{"formula": "MgAg2SnSe4", "sg": "I-4, no. 82", "case": "Hg on the Ag site (site 2 of 2), 1 out of 8", "xc": "TASK", "theoretical widest gap near the Fermi level [eV]": 0.917, "theoretical gap between filled and empty levels [eV]": 0.000}
{"formula": "ScSiSe3", "sg": "R-3, no. 148", "case": "N on the Se site, at the allowed chemical potentials that minimize its formation energy", "xc": "r2SCAN+rVV10 with HSE06 band edges", "remark": "further charges may be stable", "formation energy with Fermi level in mid gap [eV]": 2.77}
{"formula": "TiTaCu", "sg": "P4/nmm, no. 129", "xc": "PBEsol", "remark": "without LO-TO splitting", "highest zone-center phonon [cm⁻¹]": 259}
{"formula": "Pd4Cu7Ag", "sg": "P-1, no. 2", "xc": "r2SCAN", "field gradient Vzz (Ag) [×10²¹ V/m²]": -4.10, "field gradient's asymmetry (Ag)": 0.75}
{"formula": "TcMn2B", "sg": "I-4, no. 82", "case": "u: 5.0, double counting: fixed, bands: pbesol, kelvin: 600", "xc": "PBEsol+DMFT at 600 K with U = 5 eV and a fixed double counting", "magnetic ions' share of the states at the poorer edge of the gap by DMFT, taken as 0 if there is no gap or a wide band sets it [%]": 0.00}
{"formula": "KNaNpSe3", "sg": "P21/m", "xc": "r2SCAN+rVV10", "field gradient Vzz (K) [×10²¹ V/m²]": -1.51, "field gradient's asymmetry (K)": 0.35, "quadrupole coupling size (K) [MHz]": 2.20, "highest NQR line (K) [MHz]": 1.12, "field gradient Vzz (Na) [×10²¹ V/m²]": 0.21, "field gradient's asymmetry (Na)": 0.53}
{"formula": "SrAgAlF6", "sg": "P-31c", "xc": "r2SCAN", "field gradient Vzz (Ag) [×10²¹ V/m²]": 6.84, "field gradient's asymmetry (Ag)": 0.00, "field gradient Vzz (Sr) [×10²¹ V/m²]": 7.92, "field gradient's asymmetry (Sr)": 0.00, "quadrupole coupling size (Sr) [MHz]": 58.4, "highest NQR line (Sr) [MHz]": 9.74}
{"formula": "Ra3PoSe2", "sg": "P-3m1", "xc": "r2SCAN+rVV10", "formation energy [eV per atom]": -2.1}
{"formula": "RuRh2Al3", "sg": "P4/mmm, no. 123", "xc": "AM05+SOC", "volume [Å³ per atom]": 13}
{"formula": "MnCu4ZnAl2", "sg": "P4/mmm, no. 123", "xc": "PBEsol+SOC", "theoretical band gap [eV]": 0.0}
{"formula": "Cu2SiSeS2", "sg": "Imm2, no. 44", "xc": "r2SCAN", "rms displacement at 298 K (Cu, a) [Å]": 0.118, "rms displacement at 298 K (Cu, b) [Å]": 0.127, "rms displacement at 298 K (Cu, c) [Å]": 0.128, "rms displacement at 298 K (Si, a) [Å]": 0.086, "rms displacement at 298 K (Si, b) [Å]": 0.084, "rms displacement at 298 K (Si, c) [Å]": 0.087}
{"formula": "NaAlTe2", "sg": "I4/mcm, no. 140", "xc": "r2SCAN+rVV10", "quadrupole coupling size (Al) [MHz]": 1.47, "highest NQR line (Al) [MHz]": 0.442, "field gradient Vzz (Te) [×10²¹ V/m²]": -23.4, "field gradient's asymmetry (Te)": 0.61}
{"formula": "2H-molybdenum(IV) sulfide", "case": "Mo antisite on the S site", "xc": "HSE06", "remark": "The perfect crystal gains by a distortion that a defect or a carrier set off in another calculation, so it is probably unstable at 0 K, and these numbers are for the undistorted form", "zero phonon line (electron capture at charge +1) [eV]": 0.95, "relaxation energy (electron capture at charge +1) [eV]": 0.10, "mean phonon energy (electron capture at charge +1) [meV]": 27, "lower bound on the Huang Rhys factor (electron capture at charge +1)": 3.9, "classical barrier to nonradiative capture (electron capture at charge +1) [eV]": 1.74, "emission peak if radiative (electron capture at charge +1) [eV]": 0.85}
{"formula": "AgZn2GaO4", "sg": "I-42m", "case": "Ga on Zn's site", "xc": "r2SCAN with HSE06 band edges", "remark": "further charges may be stable", "transition level above valence band (+1/0) [eV]": 1.62, "transition level below conduction band (+1/0) [eV]": 0.03}
{"formula": "zirconium(IV) molybdate", "sg": "P-3m1, no. 164", "case": "n-type conduction", "xc": "HSE06+SOC", "highest power factor over relaxation time (300 K) [×10¹⁰ W/(m K² s)]": 14, "highest power factor over relaxation time (600 K) [×10¹⁰ W/(m K² s)]": 34, "highest power factor over relaxation time (900 K) [×10¹⁰ W/(m K² s)]": 51}
{"formula": "CaH2Br2", "sg": "P-1", "xc": "HSE06", "theoretical band gap [eV]": 6.1}
{"formula": "CaOsCoC2", "sg": "I-4m2, no. 119", "xc": "LDA", "volume [Å³ per atom]": 13}
{"formula": "NdCoSb2", "sg": "P4/nmm, no. 129", "xc": "r2SCAN", "remark": "4f levels left out", "states at Fermi level with spin-orbit coupling [per eV per atom]": 0.40}
{"formula": "bilayer CuTe2I", "xc": "r2SCAN+rVV10", "work of separation [J/m²]": 0.306, "shear stiffness [GPa/nm]": 21.1, "gap between the layers' outermost nuclei [Å]": 2.55}
{"formula": "KB21H18", "sg": "C2", "case": "H vacancy, site 4c at 0.24 0.78 0.23, in equilibrium with the phases into which the crystal would decompose", "xc": "r2SCAN with HSE06 band edges", "formation energy with Fermi level at valence band top (charge +1) [eV]": -1.31, "formation energy with Fermi level at valence band top (charge 0) [eV]": 1.61, "formation energy with Fermi level at valence band top (charge -1) [eV]": 5.67}
{"formula": "cubic perovskite AgZnF3", "xc": "r2SCAN", "strongest Raman line efficiency [×10⁻⁹ per cm per sr]": 0, "total Raman efficiency [×10⁻⁹ per cm per sr]": 0, "mean electronic permittivity": 2.85}
{"formula": "orthorhombic copper metagermanate", "case": "shear strain of +4.5% between the [001] and [100] directions", "xc": "rev-vdW-DF2", "magnetic moment [μB per atom]": 0.2}
{"formula": "bismuth fluoride", "sg": "Pnma, no. 62", "case": "(001) facet, terminated by 2 F, with F beneath", "xc": "r2SCAN", "empty surface states below conduction bottom [eV]": 0.17, "tensile surface stress averaged over directions [N/m]": 0.0}
{"formula": "clinohedrite (CaZnSiO4·H2O)", "xc": "r2SCAN", "largest Pockels coefficient [pm/V]": 1.42, "largest n3r [pm/V]": 6.83, "largest n3r over the permittivity along the field [pm/V]": 0.93}
{"formula": "BaMg2Se3", "sg": "Immm, no. 71", "case": "(001) facet, BaSe-terminated, with Mg beneath, from the bulk band edges", "xc": "HSE06", "surface ionization energy [eV]": 4.7}
{"formula": "Co (0001)/single-layer α-In2Se3 (octahedral In down) contact", "xc": "r2SCAN+rVV10", "remark": "the sheet didn't stay whole", "unrelaxed work of separation [J/m²]": 2.10, "spacing [Å]": 2.11, "work function of the contact [eV]": 5.13, "change of vacuum level on adding the sheet [eV]": -0.632}
{"formula": "KLaTe2", "sg": "R-3m", "case": "Mg on La's site", "xc": "HSE06", "transition level above valence band (+1/-1) [eV]": 0.52, "transition level below conduction band (+1/-1) [eV]": 1.68}
{"formula": "β-iron monoboride", "expt.": "bulk modulus = 248 GPa (powder, X-ray diffraction in a diamond anvil cell to 24 GPa)", "xc": "B3LYP", "bulk modulus [GPa]": 142}
{"formula": "Rb2LiRhH6", "sg": "P-3m1, no. 164", "case": "neutral missing Li atom, 60 atoms/cell", "xc": "r2SCAN", "mean outward shift of the defect site's first shell of neighbours [Å]": 0.168, "largest shift of a host atom [Å]": 0.169}
{"formula": "weberite-type Na2Te2O7", "case": "evaluated at temperature T = 300 K", "xc": "r2SCAN", "lattice thermal conductivity (a) [W/(m K)]": 2.7, "lattice thermal conductivity (b) [W/(m K)]": 3.3, "lattice thermal conductivity (c) [W/(m K)]": 2.5}
{"formula": "NbMoCu", "sg": "P4/nmm, no. 129", "xc": "r2SCAN", "density of states within about 0.2 eV of the Fermi level [states/eV per atom]": 0.753}
{"formula": "CaPd2GeSi", "sg": "I4mm, no. 107", "xc": "LDA", "density of states within about 0.2 eV of the Fermi level [states/eV per atom]": 0.515}